First-principles data

Fe2O3 (P-6m2) was studied in r2SCAN+U, where its V/N equals 16.4 Å³/atom. Experiment gives Fe2O3 (R-3c) a volume of 10.06 Å³/atom (diffraction).
orthorhombic TiPt₃Cu₂ (Cmmm, No. 65) was studied in r2SCAN+SOC, where its average DOS within approximately ±0.2 eV of the Fermi level equals 0.373 states/eV per atom.
orthorhombic MoAg₂ (Immm, No. 71) was studied in PBEsol, where its computed bandgap equals 0.00 eV.
a ScPt₃(110)/cubic BN(110) stack, lattice match 2 was studied in r2SCAN+rVV10, where its d_min (film–substrate) equals 2.10 Å and its interface dipole equals -0.433 eV.
rhombohedral KHg₂F₆ (R32, No. 155) was studied in r2SCAN, where its net magnetic moment μ equals 0.00 Bohr magnetons per atom.
Electron transport in monoclinic (H₃O)₂ZrF₆ (C2/c, No. 15) was studied in HSE06+SOC (remark: The electrons are so heavy that they may hop rather than move in bands, which the calculation assumes), where its thermopower at 900 K for a doping level of 1e+18 cm⁻³ equals -854 μV/K, its thermopower at 900 K for a doping level of 1e+19 cm⁻³ equals -655 μV/K, its thermopower at 900 K for a doping level of 1e+20 cm⁻³ equals -457 μV/K and its thermopower at 900 K for a doping level of 1e+21 cm⁻³ equals -254 μV/K.
a Sr₃SiO(100)/GaAs(110) stack was studied in r2SCAN+rVV10, where its ideal work of separation equals 0.852 J m⁻², its d_min (film–substrate) equals 2.43 Å and its interface dipole equals -2.15 eV.
Within HSE06, monoclinic AcCoAsO₆ (C2, No. 5) is found to have a maximum magnitude of the atomic-sphere moment μ(Co) of 0.94 μB.
triclinic InGa₂NPAs (P1, No. 1) was studied in PET-MAD-S 1.6 (machine-learned potential), where its Hill shear modulus equals 48.91 GPa, its VRH-averaged elastic modulus E equals 123.6 GPa, its highest zone-center phonon frequency of the computed cell equals 554.9 1/cm, its ΔH_mix relative to Ga₃NPAs (Cm) and In₃NPAs (Cm) equals 42.99 meV atom⁻¹, its Voigt-Reuss-Hill Poisson ratio ν_VRH equals 0.264 and its empirically estimated Vickers hardness equals 7.386 GPa.
Within r2SCAN+rVV10 with HSE06 band edges, Fm-3m NbN(100) on Fd-3m C(100) (remark: this method failed a lab check: a barrier's change between two metals on one substrate) is found to have an electron Schottky barrier of 4.48 eV and a hole Schottky barrier of 0.82 eV.
Mn6GePo4 (P4/nmm) was studied in r2SCAN+rVV10, where its shear modulus equals 16 GPa and its E-modulus equals 40 GPa.
Within mBEEF, rhombohedral PbCrF₆ (R3̄m, No. 166) is found to have a net magnetic moment μ of 0.25 Bohr magnetons per atom.
Within HSE06, tetragonal AgCu₂ (I4/mmm, No. 139) is found to have an average DOS within approximately ±0.4 eV of the Fermi level of 0.203 states/eV per atom.
hexagonal Sc₃Rh₂Ag₃ (P6̄2m, No. 189) was studied in SevenNet-l3i5 (machine-learned potential), where its elastic tensor component C44 equals 19.02 GPa, its Voigt-Reuss-Hill Poisson ratio ν_VRH equals 0.381, its polycrystalline P-wave velocity equals 4.284 km/s, its isotropic aggregate V_S equals 1.878 km/s and its θ_D from elastic constants equals 237.0 K.
rhombohedral Ga₄BAs₅ (R3m, No. 160) was studied in MACE-MPA-0 (machine-learned potential), where its E_f equals -0.15 eV per atom.
Within r2SCAN+rVV10, rhombohedral Rb₃MnSc₃Te₈ (R3̄m, No. 166) is found to have a number of electrons in occupied 4p states per Rb atom of 6.0, an occupied Rb 4p band centre relative to E_F of -11.68 eV, a number of electrons in occupied 3d states per Mn atom of 5.4, an occupied Mn 3d band centre relative to E_F of -3.38 eV, a number of electrons in occupied 3d states per Sc atom of 1.7 and a number of electrons in occupied 5s states per Te atom of 1.8.
orthorhombic Rb₃Ti₂Cl₉ (Cmc2₁, No. 36) was studied in r2SCAN+U+rVV10, where its minimum Ti–Cl interatomic distance equals 2.32 Å and its minimum Rb–Cl interatomic distance equals 3.41 Å.
Within r2SCAN, Au4InBi (F-43m) is found to have an unscreened Drude plasma frequency ħω_p of 4.75 eV, an energy of the lowest-lying plasmon of 11.73 eV, an absorptance averaged over the solar spectrum in the opaque limit of 37 %, a daylight transmission at 10 nm thickness of 22 % and an average interband ε₂ between 800 and 2500 nm of 46.
triclinic C₁₂H₁₀Cl₂NNaO₅ (P1̄, No. 2) was studied in r2SCAN+rVV10, where its electric field gradient (EFG) V_zz at sodium nuclei equals -1.94 ×10²¹ V/m², its (V_xx − V_yy)/V_zz at the Na site equals 0.32, its unsigned quadrupole coupling constant (QCC) of Na equals 4.88 MHz, its highest zero-field quadrupole resonance frequency of the Na nuclei equals 2.48 MHz, its electric field gradient (EFG) V_zz at nitrogen nuclei equals 2.24 ×10²¹ V/m² and its (V_xx − V_yy)/V_zz at the N site equals 0.06.
Within r2SCAN+rVV10, monoclinic BaPb₂Sn₃Te₆ (C2/m, No. 12) is found to have an E_f of -0.62 eV per atom.
Within r2SCAN, tetragonal PrMo₂Si₂C (P4/mmm, No. 123) is found to have a spread of the SC gap Δ(k) over the FS (r2SCAN, incl. any SOC correction) of 83 %, a clean-limit London penetration depth (r2SCAN, with any spin-orbit correction) of 67 nm, an intrinsic coherence length ξ_0 (r²SCAN, SOC-corrected where applicable) of 45 nm, a λ_ep⟨(ħω)²⟩ in r²SCAN, including any correction for spin–orbit coupling of 789 meV² and an ω_log of 22.2 meV.
Within r2SCAN, monoclinic NaAuHfO₃ (C2/m, No. 12) is found to have a V/N of 14.5 Å³/atom.
Rh2TaIn (I4/mmm) was studied in r2SCAN, where its minimum Rh–In interatomic distance equals 2.78 Å and its minimum Rh–Ta interatomic distance equals 2.78 Å.
Within r2SCAN+U+rVV10, K2MnBr6 (P21/c) is found to have an effective mass of holes at 2° to the ab-plane normal of 1.1 m₀, a hole effective mass m_h* at 2° from [100] of 2.5 m₀ and a hole effective mass along b of 2.6 m₀.
Within r2SCAN, Ti10NiSnSb4 (I422) is found to have an electric field gradient (EFG) V_zz at antimony nuclei of 12.6 ×10²¹ V/m², a (V_xx − V_yy)/V_zz at the Sb site of 0.70, an unsigned quadrupole coupling constant (QCC) of Sb of 165 MHz and a highest zero-field quadrupole resonance frequency of the Sb nuclei of 45.9 MHz.
Within r2SCAN, Sc3Pd2Au3 (P-62m) is found to have a number of electrons in occupied 3d states per Sc atom of 1.8, an occupied Sc 3d band centre relative to E_F of -2.58 eV, a number of electrons in occupied 4d states per Pd atom of 9.3, an occupied Pd 4d band centre relative to E_F of -3.70 eV, a number of electrons in occupied 5d states per Au atom of 9.6 and an occupied Au 5d band centre relative to E_F of -4.82 eV.
Within r2SCAN, tetragonal BaLaO (P4/nmm, No. 129) is found to have an E_f of -2.03 eV per atom.
Within MS-B86bl, a neutral Pb monovacancy (next to 3 Se and 3 Te) in rhombohedral ordered PbS₀.₂₅Se₀.₂₅Te₀.₅ (R3̄m, No. 166) (32-atom cell, from the pure elements) (remark: doubtful: it includes the strain energy of another functional's geometry) is found to have a formation energy E_f of 2.01 eV.
Zr3O2 (Cm) was studied in r2SCAN, where its V/N equals 14.9 Å³/atom.
Within r2SCAN, monoclinic SrPdSn (C2/m, No. 12) is found to have a mean Bader charge on strontium atoms of 1.38 e, a mean Bader charge on palladium atoms of -0.99 e and a mean Bader charge on tin atoms of -0.39 e.
Within HSE06+D3, Nb₂SnC MAX phase (P6₃/mmc, No. 194) is found to have an E_f of -0.60 eV per atom.
orthorhombic CoNi (Pmma, No. 51) (at 5 GPa) was studied in r2SCAN, where its net magnetic moment μ equals 1.32 Bohr magnetons per atom. Measurements on Co0.5Ni0.5 (alloy, Fm-3m) at ambient pressure find a saturation moment per atom of 1.14 μB.